r2SCAN gives NiPdSi [P-62m] a ΔHf of -0.61 eV per atom.
r²SCAN+D4 gives cubic vacancy-ordered double perovskite Rb2TeI6 a theoretical band-gap energy of 1.47 eV. Experimentally, Rb2TeI6 (P4/mnc) has an optical gap of 1.43 eV (optical).
r2SCAN predicts that Au3AlSn [C2/m] has a L* (CIELAB colour) of 88, a colour parameter a* of -1, a CIELAB yellow-blue coordinate b* of 5 and a CIELAB chroma C* of 5.
LDA predicts that WMn2B4 [Immm, orthorhombic] (+4.5% (010) biaxial strain) has a net spin moment of 0.47 Bohr magnetons per atom.
r²SCAN+rVV10 predicts that AlGePo [R-3m, rhombohedral] has a me* (DOS) of 0.064 m_e, a 300 K effective density of conduction-band states NC of 4.1e+17 cm⁻³, an energy separation to the next conduction band of 0.93 eV, a hole effective mass of 0.22 m_e, a valence band DOS mass of 0.38 m_e and a hole effective density of states (Nv) at 300 K of 5.8e+18 cm⁻³.
r2SCAN predicts that matlockite-type SrClF has a frequency of the strongest IR mode of 230 cm^-1, an intensity of the strongest IR band of 252 km/mol, a sum of IR intensities of 601 km/mol and a highest polar LO phonon frequency of 376 cm^-1.
HSE06 predicts that Pr4(SeO3)2(SeO4)F6 [C2/c, monoclinic] (remark: 4f levels left out) has a theoretical smallest valence-to-conduction band separation at the same k-point of 5.92 eV.
optB88-vdW predicts that Ge2Te [P21/m] has a near-Fermi-level density of states (DOS, window half-width ≈ 0.4 eV) of 0.202 states/eV per atom.
r2SCAN predicts that La2Pd5Ge2 [P4/mmm, tetragonal] has a plasma frequency ωp of 3.86 eV, an rms Fermi velocity ⟨v_F²⟩^(1/2) of 4.94 ×10⁵ m/s, a product of electrical resistivity ρ and carrier mean free path λ of 17.6 ×10⁻¹⁶ Ω m², a minimum plasma frequency of 3.57 eV, a largest principal value of ωp of 4.00 eV and a figure of merit ρλ along the optimal transport axis of 16.8 ×10⁻¹⁶ Ω m².
r²SCAN+rVV10 gives a-Si–Nb–Zr–Ti–O (18.4 at.% Si, 9.5 at.% Nb, 2.2 at.% Zr, 1.6 at.% Ti and 68.3 at.% O) (remark: a learned potential made the glass) a density d of 3.21 g/cm^3.
r2SCAN predicts that cubic Laves phase TbAl2 has a shear elastic modulus of 65.3 GPa, a tensile modulus of 156 GPa, a Poisson's ratio (μ) of 0.20, a ρ_calc of 5.84 g/cm^3, a bulk modulus of 86.2 GPa and an AU of 0.10. In the lab, it shows a density of 5.807 g/cm³ (X-ray density).
r²SCAN+rVV10 with HSE06 band edges predicts that R-3c AlF3(01-12) on P63mc ZnO(10-10) has a valence band step from the substrate to the film of -4.75 eV and a conduction band step from the substrate to the film of 3.47 eV.
r2SCAN gives Ag2VO2(AsO4) [P-1] an energy above the hull (EAH) of 1 meV/atom, a cohesive energy of 4.45 eV per atom and a ρ_calc of 5.56 g/cm^3.
r²SCAN+rVV10 predicts that K2U2HfSe6 [C2/m] has an electric field gradient (EFG) Vzz at potassium nuclei of -1.33 ×10²¹ V/m², an electric field gradient asymmetry η at the potassium nucleus of 0.20, an absolute value of eQV_zz/h at the potassium nucleus of 1.94 MHz, a highest NQR transition frequency for K of 0.976 MHz, an electric field gradient (EFG) Vzz at hafnium nuclei of -3.35 ×10²¹ V/m² and an electric field gradient asymmetry η at the hafnium nucleus of 0.73.
r2SCAN gives BaCuO2 [Cmcm, orthorhombic] (temperature: 600 K) a κL ∥ a (within one 100 nm grain) of 1.5 W/(m K), a b-axis κph within one 100 nm crystallite of 1.8 W/(m K) and an intragrain lattice thermal conductivity along c for a grain size of 100 nm of 2.9 W/(m K).
r2SCAN predicts that SrCo2GaN [Cmcm, orthorhombic] has a 44 component of the elastic stiffness tensor in Voigt notation of 44.9 GPa, a 55 component of the elastic stiffness tensor in Voigt notation of 77.9 GPa and a 66 component of the elastic stiffness tensor in Voigt notation of 53.6 GPa.